Computed values

When Zr2MnIr [P4/mmm, #123] is calculated with r²SCAN, the net moment is 0.00 μB per atom.

We ran r2SCAN+U on CaNiSi4O10 [P2] and found that its net moment is 0.12 μB per atom.

We ran r2SCAN+D4 on C10N2SeF6 [P21, #4] and found that its net moment is 0.00 μB per atom.

When La5Sn2 [C2/c] is calculated with r²SCAN, the net moment is 0.00 μB per atom.

When K7Nb8O24 [R3m] is calculated with r²SCAN, the net moment is 0.00 μB per atom.

We ran r2SCAN+rVV10 on K2EuP2S7 [C2, #5] and found that its net moment is 0.50 μB per atom.

When MoAu5 [P2/m, #10] is calculated with r²SCAN, the net moment is 0.52 μB per atom.

When CeVO3 [P21/m, #11] is calculated with r2SCAN+U (remark: the magnetic order is undecided), the net moment is 0.09 μB per atom.

We ran LDA on L12 Fe3Pt [Pm-3m, #221] (-1.2% isotropic strain within the (110) plane) and found that its net moment is 2.04 μB per atom. Measurements on unstrained Fe0.75Pt0.25 (Pm-3m) find a saturation moment per atom of 2.15 μB.

We ran PBE0 on D03 Fe3Ga and found that its net moment is 2.25 μB per atom.

We ran HSE on CsRb2MnO4 [I-4, #82] (in the unit cell of CsRb2ReO4) and found that its net moment is 0.25 μB per atom.

When Ba2PuTaO6 [Fm-3m, #225] is calculated with r²SCAN, the net moment is 0.50 μB per atom.

When K8Co3O8 [C2/m, #12] is calculated with r2SCAN+U, the net moment is 0.58 μB per atom.

We ran PBEsol+U on CsNaMnCl4Br2 [I-4m2, #119] and found that its net moment is 0.33 μB per atom.

When a thin film exposing the (101) face of BaCo2N2 (roughly 8 angstroms thick, using the ordered phase's crystallographic axes, outermost cobalt atoms replaced by zinc) is calculated with BEEF-vdW, the net moment is 0.04 μB per atom.

We ran LDA on CoAg5 [P4/mmm, #123] and found that its net moment is 0.28 μB per atom.